Computed values

Task: estimate the r2SCAN+U result for Rb2AgNiF6 [I4/mmm].
Answer: largest site-resolved magnetic moment 1.62 Bohr magnetons, magnetization 0.08 T and energy by which FM order is favored over the best competing order 7 meV per magnetic atom

Task: estimate the r2SCAN+U result for Cs$_2$MnPdCl$_6$ (cesium manganese palladium chloride) [P4/mmm, tetragonal].
Answer: largest site-resolved magnetic moment 4.41 Bohr magnetons, magnetization 0.00 T and energy by which FM order is favored over the best competing order -65 meV per magnetic atom

Q: What does PBE give for Mn5Ge3C [P63/mcm]?
A: The largest site-resolved magnetic moment is 2.09 Bohr magnetons, the magnetization is 1.07 T, the magnitude of the spin polarization at the Fermi level is 2 % and the energy by which FM order is favored over the best competing order is 16 meV per magnetic atom.

Task: estimate the r2SCAN result for ordered Rb$_{0.5}$Li$_{0.5}$OsO$_3$ [P6$_3$/mmc, hexagonal].
Answer: largest site-resolved magnetic moment 0.82 Bohr magnetons, magnetization 0.00 T and energy by which FM order is favored over the best competing order -103 meV per magnetic atom

Task: estimate the r2SCAN+rVV10 result for Co$_2$Cs$_8$S$_6$Br$_3$ [P1, triclinic] (remark: the magnetic order is undecided).
Answer: largest site-resolved magnetic moment 2.27 Bohr magnetons, magnetization 0.00 T and energy by which FM order is favored over the best competing order -36 meV per magnetic atom

Task: estimate the r2SCAN+rVV10 result for Mn$_2$NaSbTe [I4$_1$md, tetragonal].
Answer: largest site-resolved magnetic moment 4.15 Bohr magnetons, magnetization 0.00 T and energy by which FM order is favored over the best competing order -357 meV per magnetic atom

Task: estimate the r2SCAN+U result for NaScV$_3$O$_5$ (sodium scandium vanadium oxide) [Pm, monoclinic].
Answer: largest site-resolved magnetic moment 2.21 Bohr magnetons

Task: estimate the r2SCAN result for SrOs2O6 [Amm2].
Answer: largest site-resolved magnetic moment 0.96 Bohr magnetons, magnetization 0.00 T and energy by which FM order is favored over the best competing order -158.7 meV per magnetic atom

Q: What does r2SCAN+U+rVV10 give for KCoVO$_4$ (potassium cobalt vanadium oxide) [R$\bar{3}$, rhombohedral]?
A: The largest site-resolved magnetic moment is 2.58 Bohr magnetons, the magnetization is 0.00 T and the energy by which FM order is favored over the best competing order is -9 meV per magnetic atom.

Task: estimate the r2SCAN+rVV10 result for Cs$_9$Bi$_2$Mn$_2$Cl$_7$ (cesium bismuth manganese chloride) [I4/mmm, tetragonal].
Answer: largest site-resolved magnetic moment 4.39 Bohr magnetons, magnetization 0.00 T and energy by which FM order is favored over the best competing order -196 meV per magnetic atom

Task: estimate the r2SCAN result for Li$_3$NiH$_6$ (lithium nickel hydride) [Fm$\bar{3}$m, cubic].
Answer: largest site-resolved magnetic moment 0.51 Bohr magnetons, magnetization 0.14 T and magnitude of the spin polarization at the Fermi level 24 %

Q: What does r2SCAN give for ThUO$_4$ (thorium uranium oxide) [I4/mcm, tetragonal] (remark: the magnetic order is undecided)?
A: The largest site-resolved magnetic moment is 1.69 Bohr magnetons, the magnetization is 0.27 T and the energy by which FM order is favored over the best competing order is 0.0 meV per magnetic atom.

Q: What does HSE06 give for Cs$_2$AgCl$_4$ (cesium silver chloride) [P2$_1$/m, monoclinic]?
A: The largest site-resolved magnetic moment is 0.38 Bohr magnetons, the magnetization is 0.00 T and the energy by which FM order is favored over the best competing order is 0.0 meV per magnetic atom.

Q: What does r2SCAN+U give for MgVO$_3$ (magnesium vanadium oxide) [I4$_1$/amd, tetragonal] (remark: the magnetic order is undecided)?
A: The largest site-resolved magnetic moment is 0.73 Bohr magnetons, the magnetization is 0.17 T and the energy by which FM order is favored over the best competing order is 0.0 meV per magnetic atom.

Task: estimate the r2SCAN+rVV10 result for Pb2FeMoO6 [No. 107].
Answer: largest site-resolved magnetic moment 3.71 Bohr magnetons, magnetization 0.37 T, magnitude of the spin polarization at the Fermi level 100 % and energy by which FM order is favored over the best competing order 64 meV per magnetic atom

Task: estimate the r2SCAN result for intermetallic Y$_2$Fe$_8$Co$_9$ [R$\bar{3}$m, rhombohedral].
Answer: largest site-resolved magnetic moment 2.99 Bohr magnetons, magnetization 1.70 T, magnitude of the spin polarization at the Fermi level 55 % and energy by which FM order is favored over the best competing order 138 meV per magnetic atom

Task: estimate the r2SCAN result for cerium niobate (CeNbO$_4$) [C2/c, monoclinic] (remark: the magnetic order is undecided).
Answer: largest site-resolved magnetic moment 0.94 Bohr magnetons, magnetization 0.14 T and energy by which FM order is favored over the best competing order 0.0 meV per magnetic atom

Task: estimate the r2SCAN+U result for Ni$_2$Mn$_3$O$_6$ (nickel manganese oxide) [C2, monoclinic].
Answer: largest site-resolved magnetic moment 4.16 Bohr magnetons

Q: What does PBE0 give for Li$_3$CrF$_6$ (lithium chromium fluoride) [Pna2$_1$, orthorhombic]?
A: The largest site-resolved magnetic moment is 2.41 Bohr magnetons, the magnetization is 0.00 T and the energy by which FM order is favored over the best competing order is 0.0 meV per magnetic atom.

Q: What does r2SCAN give for LiFe6PdN2 [P4/mmm] (remark: the magnetic order is undecided)?
A: The largest site-resolved magnetic moment is 3.10 Bohr magnetons, the magnetization is 0.00 T, the magnitude of the spin polarization at the Fermi level is 0.0 % and the energy by which FM order is favored over the best competing order is -4 meV per magnetic atom.

Task: estimate the r2SCAN result for NaNiSe (sodium nickel selenide) [P4/nmm, tetragonal].
Answer: largest site-resolved magnetic moment 0.90 Bohr magnetons, magnetization 0.22 T, magnitude of the spin polarization at the Fermi level 100 % and energy by which FM order is favored over the best competing order 6 meV per magnetic atom

Q: What does r2SCAN give for MnFeB (manganese iron boride) [Fmmm, orthorhombic]?
A: The largest site-resolved magnetic moment is 2.51 Bohr magnetons, the magnetization is 1.90 T, the magnitude of the spin polarization at the Fermi level is 20 % and the energy by which FM order is favored over the best competing order is 37 meV per magnetic atom.

Q: What does r2SCAN give for Co2Rh2CuB2 [No. 65] (remark: the magnetic order is undecided)?
A: The largest site-resolved magnetic moment is 0.93 Bohr magnetons, the magnetization is 0.00 T, the magnitude of the spin polarization at the Fermi level is 0.0 % and the energy by which FM order is favored over the best competing order is -1 meV per magnetic atom.

Q: What does r2SCAN+U give for Sr4NiTaO8 [Imma] (remark: the magnetic order is undecided)?
A: The largest site-resolved magnetic moment is 1.24 Bohr magnetons, the magnetization is 0.06 T and the energy by which FM order is favored over the best competing order is 0.0 meV per magnetic atom.

Q: What does r2SCAN give for Gd$_2$MgTe$_4$ (gadolinium magnesium telluride) [Fd$\bar{3}$m, cubic]?
A: The largest site-resolved magnetic moment is 7.03 Bohr magnetons, the magnetization is 0.00 T and the energy by which FM order is favored over the best competing order is -1 meV per magnetic atom.

Q: What does PBE give for intermetallic YCo$_4$Ga [Cmmm, orthorhombic]?
A: The largest site-resolved magnetic moment is 1.43 Bohr magnetons, the magnetization is 0.00 T, the magnitude of the spin polarization at the Fermi level is 0.0 % and the energy by which FM order is favored over the best competing order is -6 meV per magnetic atom.
In the lab, YCo4Ga (alloy, P6/mmm) shows a saturation moment per atom of 0.7167 μB (4 K, magnetisation to 9 T). In the lab, YCo4Ga (alloy, P6/mmm) shows an ordered moment of 1.6 μB (for Co, 2 K, powder neutron diffraction).

Q: What does r2SCAN+U give for Ba$_2$NiNbO$_6$ (barium nickel niobium oxide) [Fm$\bar{3}$m, cubic] (remark: the magnetic order is undecided)?
A: The largest site-resolved magnetic moment is 1.38 Bohr magnetons, the magnetization is 0.09 T, the magnitude of the spin polarization at the Fermi level is 100 % and the energy by which FM order is favored over the best competing order is 0.0 meV per magnetic atom.

Q: What does r2SCAN+rVV10 give for MnCuP (manganese copper phosphide) [P4/nmm, tetragonal]?
A: The largest site-resolved magnetic moment is 3.60 Bohr magnetons, the magnetization is 0.00 T and the energy by which FM order is favored over the best competing order is -373 meV per magnetic atom.

Task: estimate the r2SCAN result for BaSrAlRuO6 [F-43m].
Answer: largest site-resolved magnetic moment 1.49 Bohr magnetons, magnetization 0.00 T and energy by which FM order is favored over the best competing order -66 meV per magnetic atom

Task: estimate the r2SCAN result for Ca$_3$RhO$_6$ (calcium rhodium oxide) [R$\bar{3}$c, rhombohedral].
Answer: largest site-resolved magnetic moment 1.21 Bohr magnetons, magnetization 0.00 T and energy by which FM order is favored over the best competing order -24 meV per magnetic atom

Q: What does r2SCAN+U give for Cs2CrCl6 [Fm-3m] (remark: the magnetic order is undecided)?
A: The largest site-resolved magnetic moment is 2.06 Bohr magnetons, the magnetization is 0.09 T and the energy by which FM order is favored over the best competing order is 1 meV per magnetic atom.

Task: estimate the r2SCAN+U result for Ba$_2$CeMoO$_6$ (barium cerium molybdenum oxide) [P4/mnc, tetragonal].
Answer: largest site-resolved magnetic moment 1.05 Bohr magnetons, magnetization 0.00 T and energy by which FM order is favored over the best competing order -27 meV per magnetic atom